Experimental results

[measured] NaF (halite structure, Fm-3m, 8 atoms per cell): cell volume V = 99.12 Å³, or 12.39 Å³ per atom
[measured] KNdTe2 (R-3m, hexagonal axes, 12 atoms per cell, diffraction): cell volume V = 443.6 Å³, or 36.97 Å³ per atom
[measured] LiBr (NaCl structure, Fm-3m, 8 atoms per cell, x-ray diffraction): cell volume V = 165.5 Å³, or 20.68 Å³ per atom
[measured] Mo5Si3 (D8m, I4/mcm, Z = 4): cell volume V = 456.5 Å³, or 14.27 Å³ per atom
[measured] Fe2NiGa (inverse Heusler, Hg2CuTi type, F-43m, Z = 4, XRD refinement): cell volume V = 192.7 Å³, or 12.04 Å³ per atom
[measured] H4PbC3BrO2 (P41212, 88 atoms per cell, 296 K, diffraction): cell volume V = 1161 Å³, or 13.19 Å³ per atom
[measured] Co2As (Fe2P type, P-62m, 9 atoms per cell): cell volume V = 113.3 Å³, or 12.59 Å³ per atom
[measured] Ho2SeO2 (P-3m1, 5 atoms per cell, diffraction): cell volume V = 84.92 Å³, or 16.98 Å³ per atom
[measured] LaAlO3 (cubic perovskite, Pm-3m, 5 atoms per cell, 850 K): cell volume V = 55.36 Å³, or 11.07 Å³ per atom
[measured] MgC2O4N8H10 (P21/c, Z = 2, 173 K, diffraction): cell volume V = 459.7 Å³, or 9.19 Å³ per atom
[measured] C9H10Cl2N2 (P-1, 46 atoms per cell, 295 K, diffraction): cell volume V = 489.6 Å³, or 10.64 Å³ per atom
[measured] NiAsS (P213, 12 atoms per cell): cell volume V = 184 Å³, or 15.34 Å³ per atom
[measured] La2Zn5Sn (Cmcm, 32 atoms per cell, 200 K, diffraction): cell volume V = 696.4 Å³, or 21.76 Å³ per atom
[measured] EuF3 (β, LaF3 type (tysonite), P63/mmc, 8 atoms per cell): cell volume V = 97.91 Å³, or 12.24 Å³ per atom
[measured] TaB (Cmcm, 8 atoms per cell): cell volume V = 89.42 Å³, or 11.18 Å³ per atom
[measured] Ni2MnGa (non-modulated tetragonal martensite, I4/mmm, 8 atoms per cell): cell volume V = 97.63 Å³, or 12.20 Å³ per atom